Calculated properties

Crystal; Space group; System; Method; Remark; Result; expt.
rhombohedral Na2ZnSnCl6; R3; -; HSE06; -; calculated minimum direct band gap 4.076 eV; -
half-Heusler TiPtSn; F-43m; -; M11; -; calculated minimum direct band gap 6.879 eV; -
SrMg3SnN4; Cm; -; r²SCAN; -; bulk elastic modulus 106 GPa; -
SrPt(BO3)2; R-3; at 600 K; r²SCAN; -; "phononic part of the thermal conductivity 4.9 W/mK; phonon thermal conductivity of the isotopically pure crystal 5.0 W/mK; κ_L at 100 nm grain size 3.7 W/mK; phonon thermal diffusivity 1.6 mm²/s; isochoric heat capacity Cv 3.04 MJ/(m³ K); heat-capacity-weighted relative anharmonic linewidth (% of phonon frequency) 2.5"; -
VRh3(110) on a CuGaS2(110) substrate; -; -; r²SCAN+rVV10; -; "shortest interatomic distance across the interface 2.34 angstrom; interfacial dipole -0.80 eV"; -
orthorhombic Zr5TaRu6; Immm; -; r²SCAN; -; "unscreened Drude plasma energy 4.61 eV; minimum unscreened ħω_p over polarizations 4.49 eV; lowest plasmon energy ħω_pl 12.39 eV; α_s (opaque sample) 44 %; visible light transmission (VLT) through a 10 nm film 21 %; energy width ΔE of the hyperbolic window 0.00 eV"; -
YAgTe2; P3m1; (10-12) surface, ending in AgTe over Y and, on the other side, ending in Te over Y; r²SCAN+rVV10; -; "avg. surface energy γ_s 0.42 J m-2; mean tensile surface stress averaged over in-plane directions 0.6 N/m"; -
amorphous hafnium titanium silicon oxide (Ti/(Hf+Ti+Si) = 0.12, Si/(Hf+Ti+Si) = 0.11); -; -; r²SCAN; a learned potential made the glass; static dielectric constant 17.569; -
GaPSeS3; P1; -; r²SCAN; -; "elastic stiffness constant C24 -3.2 GPa; elastic stiffness constant C25 1.4 GPa; elastic stiffness constant C26 -2.5 GPa; elastic stiffness constant C34 -1.8 GPa; elastic stiffness constant C35 1.7 GPa; elastic stiffness constant C36 1.0 GPa"; -
monoclinic CrCl3 (chromium trichloride); C2/m; -; PBE+U; -; site-resolved spin magnetic moment of Cr 2.82 μ_B; CrCl3 (R-3): ordered moment 2.86 μB (for Cr, at 5.5 K, by neutron diffraction, on a single crystal)
hexagonal YInO3 (yttrium indium oxide); P63cm; -; r²SCAN; -; "linear thermal expansion coefficient α_a at room temperature 7.2 ppm/K; axial thermal expansivity (1/b)(db/dT) at room temperature 7.2 ppm/K; c-axis CTE at room temperature 5.8 ppm/K"; -
monoclinic AuAsO2; P21/m; -; r²SCAN; -; atomic volume 15.6 Å^3/atom; -
tetragonal Ba2Ag3Ga4Al; P-4m2; -; r²SCAN; -; "electric field gradient (EFG) V_zz at barium nuclei 3.07 ×10²¹ V/m²; Ba quadrupolar asymmetry parameter η_Q 0.31; modulus of the barium nuclear quadrupole coupling e²Qq/h 17.5 MHz; highest Ba NQR frequency 8.89 MHz; electric field gradient (EFG) V_zz at aluminum nuclei -1.01 ×10²¹ V/m²; Al quadrupolar asymmetry parameter η_Q 0.00"; -
tetragonal CaRhPd2B; P4/mmm; -; r²SCAN; -; "real relative permittivity (n² − k²) at 633 nm -0.68; dielectric loss factor ε″ at 633 nm wavelength 30"; -
orthorhombic Pb2HgZnSe4; Pmmm; -; vdW-DF2; -; electronic DOS in a window of about ±0.2 eV centered on the Fermi energy 0.537 states/eV per atom; -
orthorhombic Ba2InZrS5; Cmc21; -; r²SCAN+rVV10; -; "Pugh's ratio B/G 1.78; v_l 4.19 km s⁻¹; transverse acoustic velocity 2.37 km s⁻¹; average sound velocity 2.64 km s⁻¹; Debye temperature 267 K; minimum lattice thermal conductivity 0.57 W/mK"; -
orthorhombic Sr2AgIn5; Cmcm; -; r²SCAN; -; "avg. Bader charge (Sr) 1.37 e; avg. Bader charge (Ag) -0.84 e; avg. Bader charge (In) -0.38 e"; -
tetragonal Sc3RuPd2; P4/mmm; -; r²SCAN; -; "elastic stiffness constant C11 209 GPa; elastic stiffness constant C12 81.5 GPa; elastic stiffness constant C13 113 GPa; elastic stiffness constant C33 142 GPa; elastic stiffness constant C44 49.6 GPa; elastic stiffness constant C66 49.6 GPa"; -
Li4SnS4; Pnma; -; r²SCAN; -; "avg. on-site spring constant k of Li 38 N/m; avg. on-site spring constant k of Sn 255 N/m; avg. on-site spring constant k of S 112 N/m"; -
CaLa5In3; P-62m; (10-10) surface, ending in La2In over CaLaIn; r²SCAN; -; on-site magnetic moment μ of the outermost La atoms 0.30 μ_B; -
trigonal SrCaPd2Ga2; P-3m1; in the SrCaAu2Ga2 lattice; PBEsol; -; minimum optical phonon frequency ω_min at the Γ point (imaginary modes negative) 58.37 cm⁻¹; -
amorphous Hf0.62Zr0.25Sr0.13Ox; -; -; r²SCAN; a learned potential made the glass; static dielectric constant 18.551; -
orthorhombic Sr2PbO4 (strontium orthoplumbate); Pbam; T/K = 600; r²SCAN; -; "upper cut-off frequency enclosing 50% of the integrated spectral thermal conductivity κ(ω) for 100 nm grains 68 cm⁻¹; upper cut-off frequency enclosing 90% of the integrated spectral thermal conductivity κ(ω) for 100 nm grains 176 cm⁻¹"; -
monoclinic BaNi2Sb2; C2/m; -; r²SCAN; -; Fermi-level density of states 0.65 per eV per atom; -